{"compound": "Na2Tl2P2S6", "space_group": "C2/m", "method": "r²SCAN+rVV10", "conduction-band effective mass [m_e]": 0.51}
{"compound": "Ru5Rh", "space_group": "R32, #155", "method": "PBEsol", "bulk resistivity at room temperature [μΩ·cm]": 8.9}
{"compound": "InAlN2", "space_group": "I-42d", "method": "PET-OMAD-S (machine-learned potential)", "single-crystal elastic constant C44 [GPa]": 107.6, "Poisson's ratio from the Hill-averaged bulk and shear moduli": 0.303, "Vickers hardness (empirical model) [GPa]": 11.15, "longitudinal sound speed in the polycrystalline material [km s⁻¹]": 6.866, "polycrystalline transverse sound velocity [km s⁻¹]": 3.653, "Debye temperature ΘD from the average sound velocity [K]": 520.3}
{"compound": "ZnSiS3", "space_group": "R3c, #161", "method": "PET-OMat-S (machine-learned potential)", "Hill-averaged shear modulus GH [GPa]": 28.73, "isotropic Young's modulus in the Voigt–Reuss–Hill (VRH) scheme [GPa]": 77.23, "single-crystal elastic constant C11 [GPa]": 148.5, "single-crystal elastic constant C12 [GPa]": 78.00, "single-crystal elastic constant C13 [GPa]": 43.45, "single-crystal elastic constant C33 [GPa]": 126.5}
{"compound": "La3ZrSb5", "space_group": "P63/mcm", "method": "r²SCAN+rVV10", "highest plasma frequency ωp in any direction [eV]": 4.64, "ωp,max/ωp,mid": 2.6}
{"compound": "brownmillerite Sr2Co2O5", "space_group": "Pnma, #62", "method": "r²SCAN+U+rVV10", "cell volume per atom [A^3/atom]": 12.9, "expt.": "Sr2Co2O5 (Ima2): volume = 13.36 Å³/atom (diffraction)"}
{"compound": "Mg5Al3", "space_group": "Amm2, #38", "method": "PBEsol", "calculated band gap [eV]": 0.00}
{"compound": "MgMn(BO3)2", "space_group": "R-3, #148", "method": "r²SCAN+U", "mass per unit volume [g/cm³]": 3.75}